Simulation summary

Q: What does r²SCAN + SOC give for holes in ordered Ge₀.₅Si₀.₅O₂ (space group I4̄) (remark: The holes are so heavy that they may hop rather than move in bands, which the calculation assumes)?
A: The Seebeck coefficient at 300 K and a carrier concentration of 1e+18 cm⁻³ is 881 μV/K, the Seebeck coefficient at 300 K and a carrier concentration of 1e+19 cm⁻³ is 683 μV/K, the Seebeck coefficient at 300 K and a carrier concentration of 1e+20 cm⁻³ is 484 μV/K and the Seebeck coefficient at 300 K and a carrier concentration of 1e+21 cm⁻³ is 286 μV/K.

Task: estimate the r2SCAN meta-GGA result for Mg2SbN (space group P63/mmc).
Answer: N(E_F) with SOC 0.10 per eV per atom

Q: What does r²SCAN+rVV10 give for Br₆H₈N₂Se (space group Fm3̄m)?
A: The theoretical E_g^dir is 2.13 eV.

Task: estimate the r²SCAN+U result for K2SrPuO4 (space group P2/m).
Answer: magnetization M 0.00 μB/atom

Q: What does r2SCAN meta-GGA give for PtS₄Se₃Y₈ (space group R3̄m)?
A: The formation energy per atom is -2.06 eV per atom.

Task: estimate the r2SCAN meta-GGA result for AsIr₃La₆ (space group P2₁/m).
Answer: formation energy per atom -0.92 eV per atom

Task: estimate the HSE06 hybrid DFT result for Ni₂PTe₂ (space group P6₃/mmc).
Answer: theoretical energy gap 0.00 eV

Q: What does r²SCAN+rVV10 give for C₁₂H₈BrFO (space group Cc)?
A: The average volume per atom is 10.7 Å3/atom.
In experiments on it, the volume is 11.24 Å³/atom (150 K, diffraction).